- Ca3WO6 (space group P21/c), temperature: 300: Boltzmann equation in the hybrid HSE06 average κL at 300 K (HSE06, BTE) 2.31 W/m·K, κL along the lowest-κ direction at 300 K (HSE06, BTE) 2.20 W/m·K, ratio of κL along the most conductive direction to that along the least conductive at 300 K (Boltzmann transport, HSE06) 1.12, average phonon linewidth-to-frequency ratio at 300 K from the Boltzmann transport equation with HSE06 4.85 %, off-diagonal share of the lattice thermal conductivity at 300 K in an HSE06 BTE calculation 28.35 %
- RhIr3S6 (space group R3), temperature: 300: Boltzmann equation in the hybrid HSE06 average κL at 300 K (HSE06, BTE) 34.21 W/m·K, κL along the lowest-κ direction at 300 K (HSE06, BTE) 33.46 W/m·K, ratio of κL along the most conductive direction to that along the least conductive at 300 K (Boltzmann transport, HSE06) 1.07, average phonon linewidth-to-frequency ratio at 300 K from the Boltzmann transport equation with HSE06 0.25 %, off-diagonal share of the lattice thermal conductivity at 300 K in an HSE06 BTE calculation 0.20 %
- hexagonal dilithium peroxide (space group P63/mmc, no. 194), temperature: 300: Boltzmann equation in the hybrid HSE06 average κL at 300 K (HSE06, BTE) 4.97 W/m·K, κL along the lowest-κ direction at 300 K (HSE06, BTE) 4.41 W/m·K, ratio of κL along the most conductive direction to that along the least conductive at 300 K (Boltzmann transport, HSE06) 1.19, average phonon linewidth-to-frequency ratio at 300 K from the Boltzmann transport equation with HSE06 5.26 %, off-diagonal share of the lattice thermal conductivity at 300 K in an HSE06 BTE calculation 12.57 %
- SrTeO4 (space group Pbcn), temperature: 300: Boltzmann equation in the hybrid HSE06 average κL at 300 K (HSE06, BTE) 3.41 W/m·K, κL along the lowest-κ direction at 300 K (HSE06, BTE) 2.24 W/m·K, ratio of κL along the most conductive direction to that along the least conductive at 300 K (Boltzmann transport, HSE06) 2.06, average phonon linewidth-to-frequency ratio at 300 K from the Boltzmann transport equation with HSE06 1.70 %, off-diagonal share of the lattice thermal conductivity at 300 K in an HSE06 BTE calculation 6.00 %
- MgTe (space group F-43m), temperature: 300: Boltzmann equation in the hybrid HSE06 average κL at 300 K (HSE06, BTE) 17.83 W/m·K, κL along the lowest-κ direction at 300 K (HSE06, BTE) 17.83 W/m·K, ratio of κL along the most conductive direction to that along the least conductive at 300 K (Boltzmann transport, HSE06) 1.00, average phonon linewidth-to-frequency ratio at 300 K from the Boltzmann transport equation with HSE06 0.80 %, off-diagonal share of the lattice thermal conductivity at 300 K in an HSE06 BTE calculation 1.00 %
- Be2GeS4 (space group I-42m), temperature: 300, grain: 20: Boltzmann equation in the hybrid HSE06 average κL at 300 K (HSE06, BTE) 26.42 W/m·K, κL along the lowest-κ direction at 300 K (HSE06, BTE) 22.89 W/m·K, ratio of κL along the most conductive direction to that along the least conductive at 300 K (Boltzmann transport, HSE06) 1.46, average phonon linewidth-to-frequency ratio at 300 K from the Boltzmann transport equation with HSE06 0.60 %, off-diagonal share of the lattice thermal conductivity at 300 K in an HSE06 BTE calculation 0.00 %, κl,avg (HSE06, T = 300 K, grain size 20 nm) 5.2 W/m·K
- monoclinic lanthanum dititanate, temperature: 300: Boltzmann equation in the hybrid HSE06 average κL at 300 K (HSE06, BTE) 1.82 W/m·K, κL along the lowest-κ direction at 300 K (HSE06, BTE) 1.04 W/m·K, ratio of κL along the most conductive direction to that along the least conductive at 300 K (Boltzmann transport, HSE06) 2.22, average phonon linewidth-to-frequency ratio at 300 K from the Boltzmann transport equation with HSE06 3.64 %, off-diagonal share of the lattice thermal conductivity at 300 K in an HSE06 BTE calculation 47.13 %
- Ga2GeO5 (space group Pbcm), temperature: 300: Boltzmann equation in the hybrid HSE06 average κL at 300 K (HSE06, BTE) 12.49 W/m·K, smallest principal value of the lattice thermal conductivity tensor at 300 K (HSE06) 7.93 W/m·K, HSE06 anisotropy ratio (max/min) of the lattice thermal conductivity at 300 K 2.5, mode-averaged phonon linewidth normalized by frequency at 300 K with the HSE06 hybrid functional 1.5 %, off-diagonal share of the lattice thermal conductivity at 300 K in an HSE06 BTE calculation 3.80 %
- bismuth tellurium iodide (BiTeI) (space group F-43m, no. 216), temperature: 300: Boltzmann equation in the hybrid HSE06 average κL at 300 K (HSE06, BTE) 0.59 W/m·K, κL along the lowest-κ direction at 300 K (HSE06, BTE) 0.59 W/m·K, ratio of κL along the most conductive direction to that along the least conductive at 300 K (Boltzmann transport, HSE06) 1.00, average phonon linewidth-to-frequency ratio at 300 K from the Boltzmann transport equation with HSE06 4.10 %, off-diagonal share of the lattice thermal conductivity at 300 K in an HSE06 BTE calculation 11.00 %; vs experiment: BiTeI (P3m1): thermal conductivity = 1 W/(m K) (polycrystal, 300 K, less the electrons' part, laser flash with Dulong-Petit heat capacity)
- SiSeS (space group P21/c, no. 14), temperature: 300: Boltzmann equation in the hybrid HSE06+D3 average κL at 300 K (HSE06, BTE) 4.37 W/m·K, κL along the lowest-κ direction at 300 K (HSE06, BTE) 1.68 W/m·K, ratio of κL along the most conductive direction to that along the least conductive at 300 K (Boltzmann transport, HSE06) 4.43, average phonon linewidth-to-frequency ratio at 300 K from the Boltzmann transport equation with HSE06 0.78 %, off-diagonal share of the lattice thermal conductivity at 300 K in an HSE06 BTE calculation 1.91 %